First-principles data

HSE06 predicts that the (100) face of BaSn₂S₄ (space group Pnma, No. 62) (outermost layer SnS, subsurface 2 S, from the bulk band edges) has a surface ionization energy of 5.63 eV.
r2SCAN predicts that the (001) face of SrGaH₅ (space group Pnma, No. 62) (outermost layer Sr, subsurface 2 H, from the bulk band edges) has a surface ionization energy of 4.65 eV.
HSE06 gives the (001) surface of Sr9Cu2Zn4O14 (space group C2/m) (ending in Zn over O, from the bulk band edges) a surface ionization energy of 5.24 eV.
HSE06 gives the (100) face of SrCaMgSbP (space group Cmc2₁, No. 36) (outermost layer SrCaMgSbP, subsurface SrCaMgSbP, from the bulk band edges) a surface ionization energy of 3.95 eV.
r2SCAN gives the (001) face of baddeleyite titanium(IV) oxide (outermost layer O, subsurface O and Ti, from the bulk band edges) a surface ionization energy of 7.85 eV. When TiO2 (P42/mnm) is measured, the surface ionisation energy is 7.57 eV (single crystal, (001) face, UPS work function plus XPS valence-band edge).
HSE06 predicts that the (100) face of InGaAl₂P₄ (space group I-42m, No. 121) (thickness t = 11.1 Å) has a surface ionization energy of 5.79 eV.
WC predicts that a 2D form of ZrP₂O₆F₂ has an ionization energy of 7.89 eV.
r2SCAN predicts that the (100) face of RhSi₃P₃ (space group P2₁, No. 4) (outermost layer half a plane of Si, subsurface Si₂P, from the bulk band edges) has a surface ionization energy of 5.60 eV.
r2SCAN+rVV10 gives the (011) face of Y₂SeS₂ (space group Immm, No. 71) a surface ionization energy of 6.21 eV.